Calculated properties

We ran r²SCAN on AgFe2S3 (P21/c) and found that its calculated band gap is 0.95 eV.
When Rb2PaBr2Cl4 (I4/mmm) is calculated with r²SCAN+rVV10, the calculated band gap is 1.27 eV.
We ran r²SCAN on delafossite AgAlO2 (R-3m) and found that its calculated band gap is 1.86 eV. In experiments on AgAlO2 (R-3m), the optical gap is 3.6 eV (powder, diffuse reflectance).
We ran LDA (VWN) on VZrS2Se2 (P-3m1) (under an applied pressure of 1 GPa) and found that its calculated band gap is 0.00 eV.
We ran HSE06 on Ba4BiFeO8 (Cmmm) and found that its calculated band gap is 2.12 eV.
We ran HSE06 on YIn(BO3)2 (R-3) and found that its calculated band gap is 5.83 eV.
We ran HSE06 on K2TlRhCl8 (P2/m) and found that its calculated band gap is 2.38 eV.
We ran optB88-vdW+U on corundum V2O3 and found that its calculated band gap is 0.00 eV. Measurements on V2O3 (monoclinic, antiferromagnetic insulator, C2/c) find a band gap of 0.75 eV (single crystal, optical conductivity).
When C9H14N2O4Pt (P-1) is calculated with r²SCAN+rVV10, the calculated band gap is 3.36 eV.
We ran r²SCAN on a (001)-oriented film of ScTiIr (approximately 8 Å thick, indexed in the ordered unit cell, with Y on the outermost Sc sites) and found that its calculated band gap is 0.00 eV.
When tetragonal Cu2HgI4 is calculated with HSE06, the calculated band gap is 1.95 eV. As measured, Cu2HgI4 (I-42m) has a band gap of 1.96 eV (film, optical measurement).
When KSr3BiO6 (R-3c) is calculated with HSE06, the calculated band gap is 3.22 eV.